Computed values

## HfZr2 intermetallic in Cmcm, no. 63
DFT-r2SCAN results
computed bandgap energy: 0.0 eV
experimental value: HfZr2 (phase not stated): band gap 0 eV (a metal, no gap)

## magnesium mercury zinc selenide MgHg7Zn24Se32 in Cm, no. 8
HSEsol results
computed bandgap energy: 1.7 eV

## Sc6Co4NiPd intermetallic in I4/mmm, no. 139
PBEsol+SOC results
computed bandgap energy: 0.0 eV

## actinium protactinium oxide AcPa3O8 in R-3m, no. 166
DFT-HSE06 results
computed bandgap energy: 0.0 eV

## BiClF2 in P21/m
DFT-HSE06 results
computed bandgap energy: 4.8 eV

## Bi4As3Te in Pm, no. 6
r2SCAN+rVV10 results
computed bandgap energy: 0.0 eV

## RbPdPu2S4 in Cmcm
DFT-HSE06 results
computed bandgap energy: 0.0 eV

## barium strontium tungsten oxide Ba2SrWO6 in R-3, no. 148
DFT-HSE06 results
computed bandgap energy: 4.5 eV

## gallium sulfide GaS in R-3m, no. 166, -2% uniaxial deformation along [11-20]
DFT (LDA) results
computed bandgap energy: 1.4 eV
experimental value: GaS (3-layer polytype, R-3m): band gap 2.55 eV (film, room-temperature photoluminescence)

## GaNi4FeMnSi in P4/mmm, no. 123, m/n superlattice, m = 1, n = 1
HSEsol results
computed bandgap energy: 0.0 eV

## Cs2RbPaS4 in P2/m
r2SCAN+rVV10 results
computed bandgap energy: 1.8 eV

## Sc4In2O9 in P-3c1
r2SCANh results
computed bandgap energy: 5.3 eV

## FeAl2Se4 in I-4
DFT-HSE06 results
computed bandgap energy: 2.9 eV

## In2TeSe2 in I41md
DFT-HSE06 results
computed bandgap energy: 2.2 eV

## MnCu14Zn in Amm2
DFT-r2SCAN results
computed bandgap energy: 0.0 eV

## calcium copper chromium sulfide CaCuCrS3 in P2_1/m, no. 11
DFT-HSE06 results
computed bandgap energy: 1.4 eV

## Ag3SO4F in P-43m, no. 215
DD-RSH-CAM results
computed bandgap energy: 4.8 eV

## CaPdP2O8 in P-3, no. 147
DFT-HSE06 results
computed bandgap energy: 3.2 eV

## potassium sodium gold telluride KNaAu2Te2 in Amm2, no. 38
GW (G0W0@HSE06) results
computed bandgap energy: 2.6 eV

## potassium scandium plutonium oxide K4ScPu3O12 in Im-3m, no. 229
DFT-HSE06 results
computed bandgap energy: 1.8 eV

## Sc6N3SO2 in C2/m
GAM results
computed bandgap energy: 0.0 eV

## strontium hafnium fluoride Sr5Hf3F22 in P2_12_12, no. 18
DFT-r2SCAN results
computed bandgap energy: 7.1 eV

## Sr6PN2I3 in C2/m, no. 12
r2SCAN+rVV10 results
computed bandgap energy: 2.1 eV

## Sr2CeSnO6 in P21/c
DFT-r2SCAN results
computed bandgap energy: 2.6 eV

## Sr2Mo3As3 in P-6m2
DFT-r2SCAN results
computed bandgap energy: 0.0 eV

## TiNbPd2 in P4/mmm
r2SCAN+SOC results
computed bandgap energy: 0.0 eV

## Sc5CN4 in I4/m, no. 87
WC results
computed bandgap energy: 0.0 eV

## cesium barium lead telluride Cs2BaPb2Te4 in C2/m, no. 12
GW (G0W0@HSE06) results
computed bandgap energy: 1.7 eV

## Sr2GeSe4 in P2_1/m, no. 11
DFT-PBEsol results
computed bandgap energy: 1.2 eV
experimental value: Sr2GeSe4 (Ama2): band gap 2.0 eV (optical)

## Sr4PBr5 in C2/m
DFT-HSE06 results
computed bandgap energy: 2.8 eV

## BaAsO3 in Fm-3m, no. 225
DFT-HSE06 results
computed bandgap energy: 1.4 eV

## lithium thallium oxide LiTl3O2 in C2/m, no. 12
DFT-HSE06 results
computed bandgap energy: 1.2 eV